Calculations on RbCuSeTe₂ [C2/c, no. 15] with HSE06 (remark: doubtful: it includes the strain energy of another functional's geometry) yield a heat of formation of -0.41 eV/atom.
With r2SCAN, we obtain for CuCmO₂ [R3̄m, no. 166] an electron density-of-states effective mass of 0.74 mₑ, an effective density of states in the conduction band at 300 K of 1.6e+19 cm^-3, a separation between the lowest conduction band and the next one of the same spin of 0.36 eV, a m_h* of 3.9 mₑ, an effective hole mass for density of states calculations of 11 mₑ and a N_v at 300 K of 8.8e+20 cm^-3.
With HSE12s, we obtain for plutonium(III) oxysulfide (Pu₂O₂S) [P3̄m1, no. 164] a cell volume per atom of 18.3 Å³ per atom. In experiments on Pu2O2S (P-3m1), the volume is 18.13 Å³/atom (diffraction).
With r2SCAN, we obtain for Ta₄GaC₃ [P6₃/mmc, no. 194] a real permittivity ε′ at 633 nm of 12 and an imaginary part of the dielectric function at 633 nm of 31.
Calculations on RhPd₅Au₆ [Immm, no. 71] with r2SCAN yield a size of the spin moment per rhodium atom with spin-orbit interaction included of 1.03 Bohr magnetons and a total spin moment M_spin with spin–orbit coupling (SOC) of 1.68 μB per formula unit.
With PBEsol+SOC, we obtain for Pt₃Ni₂Cd [P4/mmm, no. 123] a density of electronic states g(E) within roughly 0.2 eV on either side of the Fermi level of 1.187 states/eV per atom, a largest on-site spin moment of 0.602 Bohr magnetons and a largest absolute orbital contribution to an atom's magnetic moment of 0.076 Bohr magnetons.
With r²SCAN+U, we obtain for BaCoNb2O8 [P-1] an elastic modulus c24 of -17.4 GPa, an elastic modulus c25 of 3.4 GPa, an elastic modulus c26 of 7.3 GPa, an elastic modulus c34 of -4.6 GPa, an elastic modulus c35 of 10.5 GPa and an elastic modulus c36 of 11.4 GPa.
With r2SCAN, we obtain for Ag₇Se₃F [Cm, no. 8] a Drude plasma energy ħΩ_p of 1.70 eV, an rms Fermi velocity ⟨v_F²⟩^(1/2) of 3.85 ×10⁵ m/s, an electrical resistivity times electron MFP of 69.0 ×10⁻¹⁶ Ω m², a min. plasma freq. of 0.84 eV, a max. plasma freq. of 2.10 eV and a product of resistivity and electron mean free path along the most favourable axis of 44.1 ×10⁻¹⁶ Ω m².
With r²SCAN+rVV10, we obtain for Ba₂FeUS₅ [Cmc2₁, no. 36] an E_hull of 16 meV atom⁻¹, a cohesive energy of 5.28 eV/atom, a density of 5.22 g cm⁻³ and an E_form (SOC) of -1.866 eV/atom.
With r2SCAN, we obtain for YPt₇Si₂ [I4/mmm, no. 139] a ρλ along the worst axis of 23.4 ×10⁻¹⁶ Ω m².
With r²SCAN+U, we obtain for CaMg₁₄CoO₁₆ [P4/mmm, no. 123] a square root of the per-axis mean-square displacement (MSD) of Ca at 0 K of 0.039 Å, a square root of the per-axis mean-square displacement (MSD) of Mg at 0 K of 0.048 Å, a square root of the per-axis mean-square displacement (MSD) of Co at 0 K of 0.038 Å and a square root of the per-axis mean-square displacement (MSD) of O at 0 K of 0.052 Å.
With r2SCAN, we obtain for La₅Sn₃ [I4/mcm, no. 140] an elastic modulus c11 of 92.1 GPa, an elastic modulus c12 of 38.2 GPa, an elastic modulus c13 of 25.8 GPa, an elastic modulus c33 of 59.1 GPa, an elastic modulus c44 of 9.8 GPa and an elastic modulus c66 of 28.1 GPa.